First-principles data

## Ti3GeC2 MAX phase
PBE+D3 results
remark: without LO-TO splitting
highest phonon wavenumber at q = 0 (without LO–TO splitting): 683 cm^-1
lab value: highest zone-centre phonon = 664 cm⁻¹ (highest Raman-active mode, A1g, Raman spectroscopy)

## N-Nb2O5
r2SCANh results
remark: without LO-TO splitting
highest phonon wavenumber at q = 0 (without LO–TO splitting): 1037 cm^-1
lab value: Nb2O5 (H, P2/m): highest zone-centre phonon = 995 cm⁻¹ (298 K)

## Nb4CoNi3Si4 in Pm, monoclinic
MACE-MPA-0 (machine-learned potential) results
remark: without LO-TO splitting
highest phonon wavenumber at q = 0 (without LO–TO splitting): 393 cm^-1

## Pb2MgSnTe4 in R3m, rhombohedral, biaxial ε_∥ = -2%, (11-20) plane
CHGNet 0.3.0 (machine-learned potential) results
remark: without LO-TO splitting
highest phonon wavenumber at q = 0 (without LO–TO splitting): 146 cm^-1

## RbCdBiF6 in P312
PBEsol results
remark: without LO-TO splitting
highest phonon wavenumber at q = 0 (without LO–TO splitting): 416 cm^-1

## SrCa3Te2S2 in Cmmm, +1.5% biaxial strain in the (001) plane, other dimensions held
r²SCAN results
remark: without LO-TO splitting
highest phonon wavenumber at q = 0 (without LO–TO splitting): 255 cm^-1

## K2ZnGeO4 in I-4
r²SCAN results
remark: without LO-TO splitting
highest phonon wavenumber at q = 0 (without LO–TO splitting): 779 cm^-1
lab value: K2ZnGeO4 (Pca21): highest zone-centre phonon = 801.5 cm⁻¹ (powder, Raman)

## HfPo in P63/mmc
r²SCAN results
remark: without LO-TO splitting
highest phonon wavenumber at q = 0 (without LO–TO splitting): 136 cm^-1

## Rb2LiBi in Cmcm, orthorhombic, biaxial ε_∥ = +1%, (001) plane
PET-OMat-S (machine-learned potential) results
remark: without LO-TO splitting
highest phonon wavenumber at q = 0 (without LO–TO splitting): 389 cm^-1

## BaLuO6I in P312, trigonal
HSE06 results
remark: without LO-TO splitting
highest phonon wavenumber at q = 0 (without LO–TO splitting): 721 cm^-1

## TiNiCuZn in F-43m, cubic
PBEsol results
remark: without LO-TO splitting
highest phonon wavenumber at q = 0 (without LO–TO splitting): 264 cm^-1

## 1T-NbTe2, at 0.5 GPa
HSE06+D3(BJ) results
remark: without LO-TO splitting
highest phonon wavenumber at q = 0 (without LO–TO splitting): 284 cm^-1
lab value: NbTe2 (monoclinic distorted 1T, C2/m) at ambient pressure: highest zone-centre phonon = 254.1 cm⁻¹ (Raman spectroscopy)

## Mn2VO9 in P21, monoclinic
r2SCAN+U+rVV10 results
remark: without LO-TO splitting
highest phonon wavenumber at q = 0 (without LO–TO splitting): 1077 cm^-1

## CaAgScSe3 in P21/m, monoclinic
r²SCAN results
remark: without LO-TO splitting
highest phonon wavenumber at q = 0 (without LO–TO splitting): 260 cm^-1

## Ti4CuInN2 in P-6m2, hexagonal
PBEsol results
remark: without LO-TO splitting
highest phonon wavenumber at q = 0 (without LO–TO splitting): 601 cm^-1

## N in P63/mmc, hexagonal, +1.5% axial strain in the [11-20] direction
BEEF-vdW results
remark: without LO-TO splitting
highest phonon wavenumber at q = 0 (without LO–TO splitting): 2429 cm^-1
lab value: unstrained N2 (Pa-3): highest zone-centre phonon = 2328 cm⁻¹ (Raman)